Simulation summary

compound & symmetry & case & method & remark & result & measured \\
\hline
Ba$_3$As$_2$P & P$\bar{6}$2m, No. 189 & - & r²SCAN & - & NLO coefficient d$_{powder}$ 2.02 pm/V; largest nonlinear optical coefficient d with fundamental and second harmonic polarised in the same direction 2.92 pm/V; nonlinear optical Miller delta δ$_M$ 0.008 pm/V & - \\
InCrBr4 & Cccm & - & r²SCAN+U+rVV10 & - & closest Cr–Br contact distance 2.57 Å; closest In–Br contact distance 2.84 Å & - \\
Ti$_2$AlN(0001)/PtSi(011) interface & - & - & r²SCAN+rVV10 & - & ideal work of separation 3.97 J/m²; shortest nearest-neighbour distance across the interface 2.42 Å; Φ(Ti$_2$AlN) − Φ(PtSi) -0.138 eV & - \\
PbCa$_3$H$_2$ & Cmcm, No. 63 & holes & r²SCAN + spin-orbit coupling & The undoped crystal's own electrons and holes change the coefficient by 10 μV/K or more up to 10¹⁸ per cm³ at 300 K, up to 10¹⁹ at 600 K and up to 10²⁰ at 900 K, and the second set's often at heavier doping and lower temperature too. Those values, of which some even have their sign reversed, hang on the gap, and on giving electrons and holes the same relaxation time. r2SCAN usually makes a gap too narrow. HSE06 gives these bands a gap of 0.26 eV & highest power factor normalised by the relaxation time at 300 K 4.0 ×10¹⁰ W/(m K² s); highest power factor normalised by the relaxation time at 600 K 10 ×10¹⁰ W/(m K² s); highest power factor normalised by the relaxation time at 900 K 16 ×10¹⁰ W/(m K² s) & - \\
AlAs(110) contacted by K & - & - & r²SCAN with HSE06 band edges & this method failed a lab check: a barrier's change between two contacts on one III–V crystal; this method failed a lab check: a barrier's change between two nitrides or other such compounds on Si or Ge & Φ$_{Bn}$ 0.70 eV; Φ$_{Bp}$ 1.30 eV & - \\
Ti2CS & P63/mmc & - & r²SCAN + spin-orbit coupling & The undoped crystal's own electrons and holes change the coefficient by 10 μV/K or more up to 10²¹ per cm³ at 300 K, up to 10²¹ at 600 K and up to 10²¹ at 900 K, and the second set's often at heavier doping and lower temperature too. Those values, of which some even have their sign reversed, hang on the overlap, and on giving electrons and holes the same relaxation time. r2SCAN can close a real gap & intrinsic a-axis thermopower at 600 K -24 μV/K; intrinsic a-axis thermopower at 900 K -21 μV/K; intrinsic Seebeck coefficient along the c axis at 300 K -29 μV/K; intrinsic Seebeck coefficient along the c axis at 600 K -42 μV/K; intrinsic Seebeck coefficient along the c axis at 900 K -49 μV/K & - \\
Cu2SeF & C2/m & - & r²SCAN & - & volume-normalized absorption cross section of a small nanosphere in water (400–700 nm) 25 μm²/μm³; volume-normalized absorption cross section of a small nanosphere in water (700–1350 nm) 21 μm²/μm³ & - \\
Zr$_3$ON & R$\bar{3}$, No. 148 & - & r²SCAN with the coupling to phonons & - & Sommerfeld coefficient γ (r2SCAN, SOC-corrected where applicable) 9.98 mJ/(mol K²) & - \\
Ba8Bi10O27 & R-3 & - & r²SCAN & - & density of states at the Fermi level 0.062 per eV per atom & - \\
Au$_2$SrS$_2$ & I4$_1$/amd, No. 141 & at a temperature of 300 K & r²SCAN+rVV10 & - & 50% quantile of the κ$_L$-weighted phonon frequency distribution 35 1/cm; 90% quantile of the κ$_L$-weighted phonon frequency distribution 85 1/cm & - \\
YMoB4 & Pbam & - & r²SCAN & - & V/N 11 Å³/atom & volume = 10.51 Å³/atom (diffraction) \\
ScNiAl & Pnma & - & r²SCAN & - & hyperbolic spectral bandwidth Δ(ħω) 0.00 eV; ⟨ε$_2$^inter⟩ (800–2500 nm) 40 & - \\